DFT results

Task: estimate the PET-OMat-S (machine-learned potential) result for AlCoIrTi in P4mm.
Answer: G_H 76.58 GPa, VRH Young's modulus 201.9 GPa, elastic modulus C11 264.8 GPa, elastic modulus C12 129.8 GPa, elastic modulus C13 161.0 GPa and elastic modulus C33 232.1 GPa

Q: What does DFT (r2SCAN) give for Ba3O5Zr in P4/mmm?
A: The E_f is -3.23 eV/atom.

Task: estimate the DFT (PBEsol) result for Cd2MgS3 in I-4m2.
Answer: lowest zone-centre optic mode frequency (negative when imaginary) 50.96 cm⁻¹, κ_l,avg (300 K) 8.855 W/(m·K), basal-plane (⊥ c) lattice thermal conductivity at room temperature 9.712 W/(m·K) and orientation-averaged phonon thermal conductivity at room temperature for isotopically pure material 9.100 W/(m·K)

Task: estimate the r²SCAN+rVV10 result for LiSb2Sn in P4/mmm.
Answer: E_f -0.18 eV/atom

Task: estimate the r²SCAN+rVV10 result for Hf2O8SiTi in I-4m2.
Answer: density ρ 6.81 g/cm3, energy relative to the most stable decomposition products 71 meV per atom and E_coh per atom 7.32 eV/atom

Q: What does PBE+rVV10L give for wurtzite BP in P63mc (+2.4% biaxial strain in the (11-20) plane, other dimensions held) (remark: doubtful)?
A: The electron effective mass m* is 0.36 m0.
When unstrained BP (zincblende, F-43m) is measured, the electron mass is 0.67 m_e (300 K).

Task: estimate the G0W0 with spin-orbit coupling result for Br2CsISn in Pmc21.
Answer: calculated band gap E_g 1.91 eV
When Br2CsISn (alloy, Pm-3m) is measured, the band gap is 1.65 eV (optical absorption onset).

Q: What does DFT (r2SCAN) give for Co3RuSb8 in P2/m?
A: The E_f is -0.12 eV/atom.

Task: estimate the r²SCANh result for rhombohedral β-copper thiocyanate.
Answer: calculated band gap E_g 3.20 eV
Experimentally, it has an optical gap of 3.6 eV (β, p-type, absorption edge at 345 nm, diffuse reflectance).

Task: estimate the DFT (r2SCAN) result for brownmillerite (tetracalcium aluminoferrite).
Answer: density ρ 3.74 g/cm3, energy relative to the most stable decomposition products 6 meV per atom and E_coh per atom 5.82 eV/atom
Experiment gives it a density of 3.76 g/cm³ (brownmillerite, given as specific gravity).

Task: estimate the DFT (r2SCAN) result for F4MoO2Sn in P-421m.
Answer: atomic volume 17.1 Å3/atom

Q: What does DFT (PBE) give for ordered Ge0.25Si0.75O2 in P-4?
A: The density ρ is 2.52 g/cm3, the energy relative to the most stable decomposition products is 11 meV per atom and the E_coh per atom is 6.01 eV/atom.

Q: What does DFT (r2SCAN) give for NaTiCl5 in P1?
A: The calculated band gap E_g is 2.50 eV.

Q: What does PBE+D3(BJ) give for Br_S (site 3 of 3) in ordered SnS1.5Se0.5 in P3m1 (1 in 12)?
A: The unit cell dimension a is 3.732 Å, the c-axis length is 11.78 Å, the average nearest-neighbor distance at the 3-coordinate dopant site is 2.867 Å and the change in cell volume per atom is 2.038 %.

Q: What does a fit to the RPA's screening (on r²SCAN's bands) give for AgS2Sm in R-3m?
A: The inverse screening length is 1.32 Å⁻¹.

Q: What does DFT (PBE) give for rock-salt NaCl in Fm-3m?
A: The bulk modulus B_0 is 24 GPa.
Experimentally, it has a bulk modulus of 24 GPa (300 K).

Q: What does DFT (r2SCAN) give for iron tetraphosphide (FeP4) in C2/c?
A: The atomic volume is 14.5 Å3/atom.
Experiment gives FeP4 (C2221) a volume of 14.13 Å³/atom (diffraction).

Task: estimate the DFT (PBEsol) result for InLuN3Sc in I4mm.
Answer: density ρ 8.439 g/cm3, ⟨d_NN⟩ 2.266 Å, unit cell dimension a 3.268 Å, c-axis length 13.88 Å and average distance from the Lu site to its 6 nearest neighbors 2.317 Å

Task: estimate the r²SCAN+rVV10 result for CsInSBr2 in Pnma.
Answer: density ρ 4.36 g/cm3, energy relative to the most stable decomposition products 34 meV per atom and E_coh per atom 3.25 eV/atom

Q: What does PET-OMat-S+D3(BJ) (machine-learned potential) give for ordered Si0.5Sn0.5 in P-6m2 (-1.6% biaxial strain in the (0001) plane)?
A: The atomic volume is 26.3 Å3/atom.

Task: estimate the PET-OMat-S (machine-learned potential) result for hcp hafnium (+2.25% shear strain between [1-100] and [11-20]).
Answer: lowest zone-centre optic mode frequency (negative when imaginary) 72.62 cm⁻¹

Task: estimate the DFT (r2SCAN) result for BBaHRu in P4/nmm.
Answer: net spin moment 0.00 μB per atom

Task: estimate the DFT (r2SCAN) result for Co3Fe2Sc in P6/mmm.
Answer: atomic volume 13.4 Å3/atom

Task: estimate the DFT (PBE) result for wurtzite boron arsenide.
Answer: electron effective mass m* 0.32 m0

Q: What does DFT (r2SCAN) give for alpha-manganese monosulfide?
A: The net spin moment is 0.00 μB per atom.

Task: estimate the r²SCAN+U result for Cr3Li3O10V4 in C2/m.
Answer: density ρ 4.85 g/cm3

Task: estimate the r²SCAN+rVV10 result for a 2D sheet of S8SnZr3 in P-3m1 (3 layers).
Answer: cleaving energy 0.29 J/m2

Q: What does DFT (PBE) give for HoSbTe in P4/nmm?
A: The E_f is -1.08 eV/atom.

Task: estimate the hybrid DFT (HSE06) result for BiClI2 in Immm.
Answer: calculated smallest direct gap 2.22 eV

Q: What does perturbation theory (r²SCAN) give for ordered LaIn0.5Al0.5H6 in R-3 (temperature: 300, bands: hse06, carriers: holes, doping: 19)?
A: The optical dielectric constant (AMSET input) is 6.3.

Task: estimate the r²SCAN+rVV10 result for Rb3TaTe5 in P-62m.
Answer: density ρ 5.50 g/cm3, E_coh per atom 3.44 eV/atom and electronic DOS g(E_F) 0.459 per eV per atom

Q: What does PET-MAD-S 1.6 (machine-learned potential) give for C2MoTa3 in P3m1?
A: The lowest zone-centre optic mode frequency (negative when imaginary) is 49.87 cm⁻¹.